AlN (aluminum nitride), pressure: 20 GPa; DFT (PBEsol); volume 9.6 Å³/atom; vs lab value: AlN (P63mc) at ambient pressure: volume 10.43 Å³/atom (diffraction)
monoclinic ScGaN₂ (scandium gallium nitride) (Cm); DFT (PBEsol) (remark: doubtful: the cell and its end members may not have kept one structure); energy of mixing from GaN and ScN in the P63mc structure 150.5 meV/atom
V2B2As (P63/mmc); DFT (PBE); net magnetic moment 0.00 μB/atom
cubic Mg₂RuH₆ (magnesium ruthenium hydride) (Fm-3m); r2SCAN meta-GGA; density 3.59 g/cm³; cohesive energy 3.04 eV/atom
monoclinic RbNaPb₂S₃ (rubidium sodium lead sulfide) (Cc); r2SCAN+rVV10; density 4.85 g/cm³; cohesive energy 3.40 eV/atom
tetragonal GeO₈SiSn₂ (I-4); PBEsol+D3 (remark: doubtful); hole mass (harmonic mean over directions) 7.321 m_e
rhombohedral AgBe₃AlO₅ (silver beryllium aluminum oxide) (R3m); PET-OMAD; rise of pressure for each kelvin at fixed volume and 300 K by a learned potential 4.31 MPa/K
rutile-type IrO₂, pressure: 3 GPa; DFT (PBEsol); resistivity from phonons at 300 K (in the basal plane) 6.728 μΩ cm; resistivity from phonons at 300 K (along c) 10.94 μΩ cm; electron-phonon coupling constant λ 0.155; electrons' mean free path at 300 K 16.73 nm; vs lab value: IrO2 (rutile, P42/mnm) at ambient pressure: resistivity 28 μΩ cm (single crystal, in the basal plane, 300 K, resistivity), resistivity 49 μΩ cm (single crystal, along c, 300 K, resistivity)
cubic BaF₂ (barium fluoride) (Fm-3m), lattice parameters set to PbF₂ values; RPBE; theoretical band gap 7.24 eV; vs lab value: unstrained BaF2 (fluorite, Fm-3m): band gap 10.59 eV (low temperature)
monoclinic NiCoS₄ (nickel cobalt sulfide) (P2/m), double counting: fixed, kelvin: 600; PBEsol+DMFT at 600 K with a fixed double counting, paramagnetic; paramagnet's gap by DMFT 0.0 eV; mass enhancement by DMFT 2.4; electronic heat capacity coefficient γ by DMFT, per formula unit 27.6 mJ/(mol K²); paramagnet's largest lasting local moment along one axis by DMFT 0.8 μB; largest instantaneous local moment along one axis by DMFT 1.52 μB
zinc-blende BeSe (F-43m); DFT (PBEsol); volume 17.0 Å³/atom
hexagonal TiSe (titanium selenide) (P6₃/mmc), -2.4% biaxial strain parallel to (0001); DFT (PBEsol); lowest optical phonon at the zone centre (negative if imaginary) 178.5 cm⁻¹
tetragonal MgHgO₂ (magnesium mercury oxide) (P-4m2); MACE-MPA-0 (machine-learned potential); volume 15.0 Å³/atom
orthorhombic LiBiCuO₄ (lithium bismuth copper oxide) (Imma); r2SCAN meta-GGA; density 6.62 g/cm³; energy above competing phases 63 meV/atom; cohesive energy 3.87 eV/atom
alpha-Li₂O; DFT-LDA; theoretical smallest direct gap 5.399 eV
tetragonal Ba₂OTe (P4/nmm); r2SCAN meta-GGA; formation energy -2.49 eV/atom
Cu₂O doped with sodium (10^18.5 cm⁻³) and silver (10^20.5 cm⁻³) at a growth temperature of 900 °C and an anion share of 1; VASP (PBEsol with hybrid band edges); acceptor level 0.145 eV; log10 of the compensating charge per cm³ 19.34
K3Li3Be5F16 (P-1); r2SCAN+rVV10; volume 13.6 Å³/atom
rhombohedral SnF₃ (tin fluoride) (R-3); r2SCAN+rVV10; formation energy -2.61 eV/atom
triclinic Na₃Hg₆Sn₄F₂₃ (sodium mercury tin fluoride) (P1); HSE06 hybrid DFT; theoretical least direct gap 3.61 eV
delafossite CuInO₂ (R-3m); TPSS (remark: doubtful); hole mass (harmonic mean over directions) 3.384 m_e
orthorhombic La₂GaGe₂ (lanthanum gallium germanide) (Amm2); DFT-LDA; theoretical band gap 0.00 eV
trigonal CMoN₂Ti₂ (P3m1); r2SCAN meta-GGA; volume 9.8 Å³/atom
hexagonal LuYO₃ (lutetium yttrium oxide) (P6₃/mmc); DFT (PBE); mean electron effective mass 0.39 m_e
L12 Pt₃Sc (Pm-3m); DFT-LDA; formation energy -1.09 eV/atom; vs lab value: formation enthalpy -380 kJ/mol
rhombohedral BiPo₂Tl (R-3m); HSE06 hybrid DFT; theoretical least direct gap 0.19 eV
tetragonal LiTlZn₂O₄ (lithium thallium zinc oxide) (I-42m); r2SCAN meta-GGA; formation energy -1.43 eV/atom
hexagonal PbThF₆ (lead thorium fluoride) (P-6), gap: HSE06; the Bethe-Salpeter equation (on r2SCAN's bands); binding energy of the lowest singlet exciton by the Bethe-Salpeter equation 1.326 eV; height of the first bright exciton above the lowest singlet 32 meV; total oscillator strength of the first bright exciton 0.50 per nm³; best-polarised oscillator strength of the first bright exciton 0.8 per nm³; height of the lowest singlet exciton above the lowest triplet 309.0 meV
tetragonal Mg₂Ni₂In intermetallic (P4/mbm); r2SCAN meta-GGA; density 5.69 g/cm³; cohesive energy 3.15 eV/atom; states at Fermi level 0.49 per eV per atom
orthorhombic BaDyLaMgS₅ (Cmc2₁); DFT (PBE); density 4.66 g/cm³
demicheleite-(Cl) (BiClS) (Pnma), neutral vacancy on the S sublattice (VS), supercell size: 24 atoms; PBE+D3(BJ); mean outward shift of the defect site's first shell of neighbours -0.213 Å; largest shift of a host atom 0.493 Å
NiAs-type ScTe (P63/mmc); RPBE; theoretical band gap 0.00 eV